First-principles data

junction between Hg0.6875Cd0.3125Se0.1875Te0.8125 and CdTe, strained to CdS0.0625Te0.9375 (110) | HSE06+SOC (remark: a layer has next to no gap) | electron barrier from the first layer into the second: 1.007 eV | hole barrier from the first layer into the second: 0.215 eV | theoretical first layer's gap: 0.043 eV | theoretical second layer's gap: 1.265 eV
ZrO2 in P42/nmc, Cl atom occupying an O lattice site | r²SCAN with HSE06 band edges (remark: further charges may be stable) | unpaired electrons (charge +1): 0.00 | unpaired electrons (charge 0): 1
YCu4Zn8 in I4/mmm | r²SCAN, quasi-harmonic to first order | mean linear thermal expansion at 300 K by r2SCAN: 17.8 10⁻⁶/K | mean linear thermal expansion from 300 to 1000 K by r2SCAN: 18.5 10⁻⁶/K | mean Grüneisen parameter at 300 K by r2SCAN: 2.04 | thermal pressure coefficient at 300 K by r2SCAN: 5.74 MPa/K
TiTa4 in Fmmm | MACE-MPA-0 (machine-learned potential) | volume: 18 Å³ per atom
In2Sc3P3N2 in C2/m | HSE12s | theoretical band gap: 0.0 eV
Ba2SrAl2Ge2 in Immm | DFT (r2SCAN) | field gradient Vzz (Ba): -1.89 ×10²¹ V/m² | field gradient's asymmetry (Ba): 0.02 | quadrupole coupling size (Ba): 10.8 MHz | highest NQR line (Ba): 5.38 MHz | field gradient Vzz (Sr): -2.75 ×10²¹ V/m² | field gradient's asymmetry (Sr): 0.93
Ba2Ga2Ge in C2/m | DFT (r2SCAN) | absorption of a small sphere in water (400 to 700 nm): 17 μm²/μm³ | absorption of a small sphere in water (700 to 1350 nm): 6.7 μm²/μm³
Eu2MgSi2O7 in P-421m | DFT (r2SCAN) | mean Bader basin volume (Eu): 18.8 Å³ | mean Bader basin volume (Mg): 5.0 Å³ | mean Bader basin volume (Si): 2.9 Å³ | mean Bader basin volume (O): 16.6 Å³
AgBiP2S6 in P-1 | r²SCAN+rVV10 | bulk over shear modulus: 1.63 | longitudinal sound speed: 3.46 km/s | transverse sound speed: 2.01 km/s | mean sound speed: 2.23 km/s | Debye temperature: 237 K | minimum lattice thermal conductivity: 0.53 W/(m K)
Co3Ir in Pm-3m | DFT (r2SCAN) | sizes of spin moments (with spin-orbit coupling, Co): 2.13 μB | sizes of spin moments (with spin-orbit coupling, Ir): 0.81 μB | net spin moment (with spin-orbit coupling): 6.92 μB per formula unit
TlGeClF2 in P21/m | r²SCAN+rVV10 | hole mass (at 14° from a): 0.66 m_e | hole mass (at 14° from the normal to the ab plane): 1.2 m_e | hole mass (along b): 3.3 m_e
TiNbCu4Al2 in Pmm2 | DFT (PBEsol) | theoretical band gap: 0.0 eV
Sn4Si3 in R3m | DFT (r2SCAN) | lattice constant a: 4.300 Å | lattice constant c: 74.26 Å | density: 4.685 g/cm³ | mean distance to the nearest neighbour: 2.597 Å | shortest distance from Sn to its first shell of neighbours: 2.599 Å | longest distance from Sn to its first shell of neighbours: 2.829 Å
CsNaK2I4 in P2/m | DFT (PBEsol) | lowest optical phonon at the zone centre (negative if imaginary): 24.38 cm⁻¹ | mean electronic relative permittivity: 3.048 | long-wavelength refractive index (mean over directions): 1.746
Zn2GeO4 in R-3, holes | r²SCAN+SOC (remark: The holes are so heavy that they may hop rather than move in bands, which the calculation assumes) | highest power factor over relaxation time (300 K): 13 ×10¹⁰ W/(m K² s) | highest power factor over relaxation time (600 K): 15 ×10¹⁰ W/(m K² s) | highest power factor over relaxation time (900 K): 14 ×10¹⁰ W/(m K² s)
HfZr2S2Se4 in P3m1, P = 1.5 GPa | r²SCAN+D3(BJ) | theoretical smallest direct gap: 1.212 eV
gamma′-Fe3PdN | DFT (r2SCAN) (remark: metallic, and in good metals electrons carry most of the heat) | electronic thermal conductivity by Wiedemann Franz at 300 K (PBEsol): 24 W/(m K) | bulk over shear modulus: 4.37 | longitudinal sound speed: 5.65 km/s | transverse sound speed: 2.37 km/s | mean sound speed: 2.68 km/s | Debye temperature: 354 K | minimum lattice thermal conductivity: 1.1 W/(m K)
YNiSb in F-43m | r²SCAN+rVV10 | volume: 21 Å³ per atom [experiment: volume = 20.96 Å³/atom (diffraction)]
trigonal BaMg2Bi2 (10-11)/hexagonal MoTe2 (0001) heterojunction, coincidence cell 2 | r²SCAN+rVV10 with HSE06 band edges | valence offset (film less substrate): 1.49 eV | conduction offset (film less substrate): 0.856 eV
2H-WTe2 in P63/mmc | r²SCAN+rVV10 and r²SCAN | strongest Raman line: 184 cm-1 | strongest Raman line percent of area: 93 | strongest Raman line efficiency: 6300 ×10⁻⁹ per cm per sr | total Raman efficiency: 6800 ×10⁻⁹ per cm per sr | mean electronic permittivity: 14.43
Ba2InSbSe5 in Cmc21, Sn on In's site, in the growth that favours it most | r²SCAN+rVV10 with HSE06 band edges (remark: further charges may be stable; By its imaginary polar vibration the perfect crystal would distort at 0 K, and these numbers are for the undistorted form) | formation energy with Fermi level at valence band top (charge +1): -0.65 eV | formation energy with Fermi level at valence band top (charge 0): 0.45 eV | formation energy with Fermi level at valence band top (charge -1): 1.50 eV
ZnInGaO4 in R3m, Ce atom occupying a Ga lattice site | DD-RSH-CAM (remark: further charges may be stable) | transition level above valence band (+1/0): 3.70 eV | transition level below conduction band (+1/0): 0.77 eV
Ca2Pt4Sn3Bi in P-4m2 | DFT (r2SCAN) | volume: 23 Å³ per atom
Rb2Ni2ZrSe4 in P-1 | DFT (r2SCAN) | energy of formation: -1.1 eV per atom